Calculated properties

PBEsol+DMFT predicts that L12 Ni3Ge [Pm-3m] has a coefficient of the T-linear term in the electronic heat capacity of 7.896 mJ/(mol K²).
r2SCAN predicts that orthorhombic CaPtAgAl5 [Imm2] has an energy above the convex hull of 57 meV/atom, a cohesion energy of 4.10 eV atom⁻¹, a DOS at E_F of 0.25 per eV per atom, a γ_bare of 4.80 mJ/(mol K²), a ρ_calc of 5.33 g/cm^3 and a spin-orbit-corrected formation energy per atom of -0.526 eV atom⁻¹.
r²SCAN+U gives trigonal CoPdTeO6 [P-31c] a C_v(50 K) of 18.0 J/(mol K), a C_v(100 K) of 57.6 J/(mol K), a C_v(200 K) of 122.4 J/(mol K), a C_v(298 K) of 162.0 J/(mol K), a C_v(600 K) of 205.2 J/(mol K) and a C_v(1000 K) of 216.9 J/(mol K).
PBEsol+DMFT gives TaVMo2Mn2Ge2 [P-4m2] (2 + 2 superlattice) a coefficient of the T-linear term in the electronic heat capacity of 42.160 mJ/(mol K²).
r2SCAN gives cubic MgAl7 [Fm-3m] an energy above the convex hull of 20 meV/atom, a cohesion energy of 3.34 eV atom⁻¹, a DOS at E_F of 0.30 per eV per atom, a γ_bare of 5.68 mJ/(mol K²) and a ρ_calc of 2.67 g/cm^3.
r2SCAN gives Cu3Au-type MnZn3 a V(300 K) of 14.09 Å³ per atom, a density ρ at T = 300 K of 7.40 g/cm^3, a bulk modulus K_0 in the static approximation of 95 GPa, a bulk modulus of elasticity at 0 K of 93 GPa, a bulk modulus of elasticity at 300 K of 88 GPa and a Cp at 300 K of 99.2 J/(mol K). Measurements on it find a volume of 14.38 Å³/atom (diffraction).
r2SCAN predicts that Ba2GaIrO6 [Fm-3m] has an energy above the convex hull of 49 meV/atom, a cohesion energy of 5.20 eV atom⁻¹, a DOS at E_F of 0.36 per eV per atom, a γ_bare of 8.4 mJ/(mol K²), a ρ_calc of 8.23 g/cm^3 and a spin-orbit-corrected formation energy per atom of -2.110 eV atom⁻¹.
r2SCAN predicts that orthorhombic MgPdAl2 [Pnma] has an energy above the convex hull of 0.0 meV/atom, a cohesion energy of 3.80 eV atom⁻¹, a DOS at E_F of 0.19 per eV per atom, a γ_bare of 1.84 mJ/(mol K²) and a ρ_calc of 4.48 g/cm^3.